Simulation summary

Crystal & Symmetry & System & Theory & Remark & Result & experiment \\
\hline
LuYC2Br2 & Cm, No. 8 & - & r²SCAN+rVV10 & - & smallest eigenvalue of the plasma frequency tensor 0.37 eV; solar-weighted absorptance of a planar surface 54 %; Q_LSP (−ε′/ε″) at 633 nm 0.00; spectral reflectance at 633 nm 35 % & - \\
Th2MgSi2 & P4/mbm, No. 127 & wavelength: 633, thickness: 10 & PBEsol, for the best-conducting or the mean polarisation & above a zero of ε1 at 1.10 eV that is too damped to count & lowest plasmon energy ħω_p (highest-conductivity or averaged polarization) 14.26 eV & - \\
Ba3As2S8 & C2, No. 5 & - & DFT (r2SCAN) & - & volume 27.4 Å³/atom & - \\
CsZnPS4 & P4/n, No. 85 & - & r²SCAN+rVV10 & - & ΔH_f -0.85 eV per atom & - \\
Hg3Si5Te12 & R3 & no spin & DFT-PBE & - & ΔH_f -0.06 eV per atom & - \\
CaSiB & P-6m2, No. 187 & - & DFT (r2SCAN) & - & solar-weighted absorptance of a planar surface 59 %; Q_LSP (−ε′/ε″) at 555 nm 0.00; spectral reflectance at 555 nm 24 %; luminous transmittance in daylight (10 nm film) 63 %; reflectance contrast between polarisations at 555 nm 2 points; median-to-maximum ratio of the plasma frequencies along the three principal axes 1 & - \\
wurtzite zinc(II) oxide & - & (0001) in-plane biaxial strain of -2.4% & DFT-PBE & - & volume 12.0 Å³/atom & unstrained ZnO (P63mc): volume 11.80 Å³/atom (diffraction) \\
B2 YZn & Pm-3m, No. 221 & - & MACE-MPA-0 (machine-learned potential) & without LO-TO splitting & ω_max(Γ) 131 1/cm & - \\
NbSbO4 & Pna21, No. 33 & - & DFT-PBEsol & - & volume 13.4 Å³/atom & volume 13.47 Å³/atom (diffraction) \\
Li7Pd6Pb5 & P-62m, No. 189 & - & DFT (r2SCAN) & - & ΔH_f -0.40 eV per atom & - \\
sodium ferrate(IV) (Na4FeO4) & C2/c, No. 15 & double counting: following, kelvin: 600 & PBEsol+DMFT at 600 K, paramagnetic & - & DMFT spectral gap in the paramagnetic state 0.7 eV; DMFT long-time local moment along one axis in the paramagnetic state, maximum over sites 3.7 μ_B; largest equal-time local moment ⟨m_z²⟩^(1/2) from dynamical mean-field theory (DMFT) 3.86 μ_B & - \\
HoIr2Si & I41/amd & - & DFT-PBE & - & ρ_calc 13.35 g/cm3; E_compound − E_competing phases -36 meV/atom; DOS at the Fermi level 0.37 per eV per atom & - \\
ordered Ga2Ge0.5Si0.5Te & I-4, No. 82 & - & DFT (r2SCAN) & - & ρ_calc 5.04 g/cm3; E_compound − E_competing phases 13 meV/atom; cohesive energy E_c 3.28 eV per atom & - \\
Ag2HgI4 & I-4 & - & HSE06+D3 & - & volume 34.9 Å³/atom & volume 36.01 Å³/atom (diffraction) \\
Pd2PtS6 & P21/c, No. 14 & - & r²SCAN+rVV10 & - & volume 19.2 Å³/atom & - \\
TaMo & Pm-3m, No. 221 & - & DFT-PBE & - & near-Fermi-level density of states (DOS, window half-width ≈ 0.2 eV) 0.638 states/eV per atom; direction-averaged Drude plasma frequency 7.856 eV; direction-averaged ρλ 6.943 10⁻¹⁶ Ω m² & - \\
rhombohedral potassium niobium oxide & - & - & optB88-vdW & doubtful & hole effective mass m_h* harmonically averaged over directions 1.738 m₀ & - \\
PtCu2Al & Fm-3m, No. 225 & - & DFT-PBEsol & without LO-TO splitting & ω_max(Γ) 259 1/cm & - \\
Zr4ON3 & Pm-3m, No. 221 & - & DFT (r2SCAN) & - & ρ_calc 7.30 g/cm3; cohesive energy E_c 7.07 eV per atom; DOS at the Fermi level 0.36 per eV per atom & - \\
wurtzite BP & P63mc & - & DFT-PBEsol & - & hole effective mass m_h* harmonically averaged over directions 0.363 m₀; Hill-averaged shear modulus G_H 163.7 GPa; polycrystalline Young's modulus (Hill) 371.8 GPa; elastic constant C11 412.7 GPa; elastic constant C12 63.25 GPa & BP (F-43m): shear modulus 136 GPa, Young's modulus 324 GPa \\
ordered Ga0.5Al0.5P & P3m1, No. 156 & - & PBEsol on HSE06 bands + spin-orbit coupling & - & basal-plane μ_p at 300 K 189.8 cm2/V·s; μ_h along c at 300 K 115.4 cm2/V·s; μ_h along the stress axis at 300 K 115.4 cm2/V·s; average hole mobility perpendicular to the stress at 300 K 189.8 cm2/V·s & - \\
RbAu3Se2 & P-3m1, No. 164 & - & DFT (r2SCAN) & - & ρ_calc 7.77 g/cm3; E_compound − E_competing phases -23 meV/atom; cohesive energy E_c 3.18 eV per atom & - \\
AsPSe3 & R3, No. 146 & gap: HSE06, wavelength: 589, thickness: 50 & r²SCAN with independent particles and HSE06's gap & - & difference in optical absorption threshold between polarizations 0.01 eV; optical absorption coefficient α at 589 nm 18.87 per μm; theoretical maximum solar cell efficiency for a film 50 nm thick 22.8 %; ion-clamped dielectric constant within the independent-particle approximation (IPA) 14.46 & - \\
ordered Na0.5Li1.5S & Pn-3m, No. 224 & - & DFT-PBEsol & doubtful & heat-capacity-weighted average of the mode Grüneisen parameters at 300 K 1.384 & - \\
Rb2SiF6 & Fm-3m & - & DFT-PBEsol & - & electron band mass 0.53 m₀ & - \\
fluorite titania & - & - & DFT (r2SCAN) & - & ρ_calc 4.789 g/cm3; mean NN distance 2.080 Å; unit-cell parameter a 4.803 Å; closest interatomic contact involving titanium 2.080 Å & TiO2 (rutile, P42/mnm): density 4.24 g/cm³ \\
indium monoselenide (InSe) & - & 2D sheet & PET-MAD-S 1.6+D3(BJ) (machine-learned potential) & - & ΔH_f -0.61 eV per atom & - \\
CaZr2N3 & P-3m1, No. 164 & - & phonons alone in PBEsol, at 300 K & - & electron MFP at 300 K 4.9 nm & - \\
ordered Ba0.9375Sr0.0625TiO3 & Imm2, No. 44 & - & hybrid DFT (HSE06) & - & calculated band gap 3.63 eV & - \\
SrMg2As2 & P-3m1, No. 164 & - & HSEsol & - & calculated smallest direct gap 2.34 eV; ρ_calc 3.88 g/cm3; E_compound − E_competing phases -127 meV/atom & - \\
HfPdAu2 & I4/mmm, No. 139 & - & DFT (r2SCAN) & - & ρ_calc 16.38 g/cm3; E_compound − E_competing phases 48 meV/atom; cohesive energy E_c 4.93 eV per atom; DOS at the Fermi level 0.40 per eV per atom & - \\
CoFe2VO6 & R3 & - & DFT (r2SCAN) & - & calculated band gap 0.00 eV & - \\